Calculated properties

Task: estimate the hybrid DFT (HSE06) result for rhombohedral PbZn(SO4)2 in R-3.
Answer: theoretical direct band gap 6.25 eV, theoretical band gap including spin-orbit coupling 5.34 eV and theoretical smallest direct gap including spin–orbit coupling (SOC) 5.52 eV

Task: estimate the DFT (r2SCAN) result for monoclinic Ba2Zr5N8 in Cm.
Answer: formation enthalpy -1.59 eV atom⁻¹

Task: estimate the DFT (r2SCAN) result for monoclinic La4AgAu3 in Pm.
Answer: width of the hyperbolic frequency range 0.00 eV and average interband contribution to Im(ε) in the 800–2500 nm range 43

Q: What does r2SCAN+rVV10 give for cubic MgRh2O4(100) grown on rock-salt MgO(100)?
A: The work of separation per unit area is 1.49 J m-2, the shortest interfacial contact distance is 2.01 Å and the dipole-induced potential shift at the interface is 0.838 eV.

Q: What does DFT (r2SCAN) give for tetragonal Sc2RuAg in P4/mmm?
A: The 11 component of the elastic stiffness tensor in Voigt notation is 203 GPa, the 12 component of the elastic stiffness tensor in Voigt notation is 65.9 GPa, the 13 component of the elastic stiffness tensor in Voigt notation is 80.5 GPa, the 33 component of the elastic stiffness tensor in Voigt notation is 123 GPa, the 44 component of the elastic stiffness tensor in Voigt notation is 48.4 GPa and the 66 component of the elastic stiffness tensor in Voigt notation is 35.7 GPa.

Task: estimate the r2SCAN+rVV10 result for rhombohedral La8Sb4AsTe3 in R-3m.
Answer: unscreened free-carrier plasma energy ħω_p 3.52 eV, ħω of the lowest plasmon 1.09 eV, extent of the optically clear region above the plasmon energy 0.31 eV, total solar absorptance of an opaque surface 64 %, T_lum (film thickness 10 nm) 45 % and width of the hyperbolic frequency range 0.00 eV

Q: What does DFT (r2SCAN) give for monoclinic Y4Ga2O9 in P2_1/c?
A: The magnetic moment per atom is 0.00 Bohr magnetons per atom.

Q: What does HSE06+SOC give for monoclinic BiS2 in C2/m?
A: The thermopower S (undoped, T = 900 K) is -278 μV K⁻¹.

Task: estimate the r2SCAN+U result for a random substitutional alloy of Ni0.75Mg0.25MoO4 in P2/c.
Answer: volume per atom 10.7 A^3/atom

Task: estimate the r2SCAN+U result for triclinic MgFeP2O7 in P-1 (at 300 K).
Answer: median MFP of heat-carrying phonons 28 nm, median group velocity of heat-carrying phonons 3.3 km s⁻¹ and median heat-carrier lifetime 7.5 ps

Task: estimate the DFT (r2SCAN) result for tetragonal TaNbFe in I4mm.
Answer: average Bader volume of Ta 17.1 Å³, average Bader volume of Nb 15.9 Å³ and average Bader volume of Fe 14.7 Å³

Task: estimate the DFT (r2SCAN) result for B2 TiPt in Pm-3m.
Answer: volume per atom 15.8 A^3/atom
Experimentally, it has a volume of 16.26 Å³/atom (diffraction).

Task: estimate the DFT (r2SCAN) result for the tetragonal Nb5VBi (001) surface in P4/nmm.
Answer: work function 4.27 eV

Q: What does DFT (r2SCAN) give for monoclinic ScTa5C4 in C2/m?
A: The nearest-neighbour bond length d(Ta–C) is 2.15 Å and the nearest-neighbour bond length d(Sc–C) is 2.24 Å.

Task: estimate the DFT (r2SCAN) result for monoclinic NaScP2O7 in P2_1/c.
Answer: bulk modulus K 61 GPa

Task: estimate the r2SCAN+rVV10 result for CsNa5Sb2 in Immm.
Answer: nearest-neighbour bond length d(Na–Sb) 2.99 Å and nearest-neighbour bond length d(Cs–Na) 4.05 Å

Q: What does r2SCAN+U+rVV10 give for monoclinic CuO in C2/c?
A: The formation enthalpy is -0.75 eV atom⁻¹.
Measurements on CuO (monoclinic, C2/c) find a formation enthalpy of -155.2 kJ/mol (298 K).

Q: What does DFT (r2SCAN) give for Hf2RuZn in P4/mmm?
A: The volume per atom is 17.3 A^3/atom.

Q: What does r2SCAN shifted to the HSE06 gap give for Sr4Al6O12Se in I-43m?
A: The direct absorption onset at α = 10 μm⁻¹ is 5.31 eV, the direct absorption coefficient at 589 nm is 0.00 per μm and the ideal solar cell efficiency η (thickness L = 0.5 μm, direct absorption) is 0.0 %.

Task: estimate the DFT (PBEsol) result for MnPtCu2 in P4/mmm (at 2.5 GPa).
Answer: cell parameter a 3.718 Å, lattice parameter c 3.688 Å, density 12.28 g/cm^3, average nearest-neighbour interatomic distance 2.619 Å, min. Mn–1NN distance 2.619 Å and longest Mn bond length in the first coordination shell 2.629 Å

Task: estimate the r2SCAN+U result for monoclinic Ni2Mn3O8 in C2/m (at 600 K).
Answer: frequency at which the normalised accumulated lattice thermal conductivity reaches 50% 85 cm-1 and frequency at which the normalised accumulated lattice thermal conductivity reaches 90% 220 cm-1

Task: estimate the DFT (r2SCAN) result for trigonal TlNO2 in P3_121 (remark: signs depend on the cell's orientation).
Answer: electronic contribution to the Pockels coefficient r41 0.00 pm/V and electronic contribution to the Pockels coefficient r11 -0.30 pm/V

Q: What does r2SCAN+rVV10 give for cubic BaSnO3(100) grown on cubic CaO(100)?
A: The work of separation per unit area is 1.45 J m-2, the shortest interfacial contact distance is 2.09 Å and the dipole-induced potential shift at the interface is 1.24 eV.

Task: estimate the r2SCAN+rVV10 result for orthorhombic LaAsTe(101) grown on cubic KCl(100).
Answer: work of separation per unit area 0.358 J m-2, shortest interfacial contact distance 3.00 Å and dipole-induced potential shift at the interface 0.881 eV

Q: What does DFT (r2SCAN) give for orthorhombic Zr4In in Imma?
A: The Fermi-level DOS projected onto Zr 4d orbitals (per eV per Zr atom) is 1.29, the Fermi-level DOS projected onto In 5s orbitals (per eV per In atom) is 0.034 and the Fermi-level DOS projected onto In 5p orbitals (per eV per In atom) is 0.30.

Task: estimate the DFT (r2SCAN) result for orthorhombic K2Au(IO3)5 in Cmc2_1.
Answer: formation enthalpy -0.59 eV atom⁻¹

Q: What does r2SCAN+SOC give for RbGaZrCl6 in P-31c?
A: The VB spin splitting is 0.00 meV, the VB spin-splitting coefficient α is 0.00 eV Å, the conduction band spin-splitting energy is 0.00 meV and the conduction-band spin-splitting coefficient α is 0.00 eV Å.

Task: estimate the SCAN+rVV10 result for monoclinic In2AlP3 in C2/m.
Answer: electronic density of states near the Fermi level (within about 0.2 eV) 0.292 states/eV per atom

Task: estimate the r2SCAN+U result for orthorhombic SrCrF5 in P2_12_12_1.
Answer: bulk modulus K 38 GPa

Q: What does DFT (PBEsol) give for Ni4AgSn2Sb in I4/mmm?
A: The volume per atom is 16.8 A^3/atom.

Task: estimate the mBEEF result for tetragonal V5Ru2Fe in I4/mmm (-1% uniaxial strain along [001]).
Answer: electronic density of states near the Fermi level (within about 0.2 eV) 0.719 states/eV per atom

Q: What does r2SCAN+DMFT at 600 K with a fixed double counting, paramagnetic give for Mn2AlC in P63/mmc (double counting: fixed, bands: r2scan, kelvin: 600)?
A: The DMFT gap in the paramagnetic phase is 0.0 eV and the largest equal-time local moment along one axis in DMFT is 2.24 Bohr magnetons.